According to r2SCAN, HfIr2B2 (Cc) has a calculated electronic band gap of 0.44 eV.
At the PBE+D3(BJ) level, a free-standing 2D crystal of tetragonal Cu2STe (P4mm) (layer count 2) shows a cleavage energy of 0.89 J/m^2.
When ZrS (NaCl type, Fm-3m) is measured, the band gap is 0 eV (a metal, no gap). At the r2SCAN level, tetragonal ZrS (P4/nmm) shows a calculated electronic band gap of 0.00 eV.
According to HSE06+D3, monoclinic SnPbI4 (C2/m) has a calculated electronic band gap of 2.47 eV.
At the PBEsol level, Ge2Si (I41/amd) (+3% biaxial strain in the (001) plane) shows an average volume per atom of 22.7 Å3/atom.
At the MACE-MPA-0 (machine-learned potential) level, tetragonal Cu2BaSe2 (I4/mmm) shows an enthalpy of formation of -0.86 eV/atom.
According to r2SCAN+rVV10, monoclinic Ni2SrO5 (C2/c) has a total magnetic moment per atom of 0.00 μ_B/atom.
At the PET-OMAD-S (machine-learned potential) level, tetragonal InB2P3 (I-4m2) (remark: without LO-TO splitting) shows a highest-frequency Γ mode without LO–TO splitting of 699 1/cm.
According to r2SCAN+rVV10, monoclinic YCl3 (C2/m) has an exfoliation energy of 9.2 meV/Å².
At the PBEsol level, α-AlLiO2 (-1.5% axial strain in the [0001] direction) shows an average lateral strain of 0.104 %.
At the SevenNet-0 (machine-learned potential) level, cubic CoV3 (Pm-3n) shows an average volume per atom of 12.5 Å3/atom.
Measurements on V3O5 (P2/c) find an ordered moment of 1.05 μB (for V, 1.5 K, neutron powder diffraction). At the r2SCAN+U level, triclinic V3O5 (P-1) shows a maximum local magnetic moment of 1.53 Bohr magnetons and a net magnetization of 0.71 T.
According to HSE06, hexagonal ScCu3S3 (P63/mmc) has a volumetric mass density of 4.68 g/cm³ and an E_hull (compound itself excluded from the hull) of 78 meV/atom.
According to r2SCAN+U, hexagonal MoBeLiO3 (P63mc) has an enthalpy of formation of -2.25 eV/atom.
At the r2SCAN level, monoclinic V2Ti2LiO6 (C2/m) shows a calculated E_g^dir of 0.56 eV.
In experiments on CrCl3 (R-3), the ordered moment is 2.86 μB (single crystal, for Cr, 5.5 K, single-crystal neutron diffraction). At the rVV10 level, rhombohedral CrCl3 (R-3) shows a maximum site-projected spin moment of 2.584 Bohr magnetons.
According to PBE+D3, cubic AlAs (+1.6% axial strain in the [001] direction) has an elastic strain energy of 1.348 meV/atom and an applied uniaxial stress (σ > 0 for tension) of 1.191 GPa.
According to RPBE+D3, trigonal GaInCu2O4 (P-3m1) (superlattice, 1/1 stacking) has an electron effective mass of 0.45 m_0.
According to PBEsol, trigonal MoSi3C4 (P3m1) has a lowest ω_opt(Γ) (< 0 if imaginary) of 113.1 1/cm.
At the r2SCAN level, CaRhGeH (P4/nmm) shows a ρ(300 K) of 20.9 uOhm cm.
At the r2SCAN+U level, monoclinic NiK3F6 (P21/c) shows an average volume per atom of 15.8 Å3/atom.
According to PBEsol, BiRuAl2O6 (R3) (on the lattice of BiRuFe2O6) has a DOS near E_F (about ±0.2 eV) of 0.454 states/eV per atom, a spin polarization ratio near the Fermi energy of -96.86 % and a maximum site-projected spin moment of 0.804 Bohr magnetons.
At the HSE06 level, a silicon (111) surface strained by +1.5% with CH3 groups on two thirds of its sites and iodine on the rest shows an E_vac − E_VBM of 4.89 eV and an electron affinity (EA) of 3.87 eV.
According to r2SCAN+rVV10, orthorhombic Sn4AuRb3 (Pmmn) has an enthalpy of formation of -0.38 eV/atom.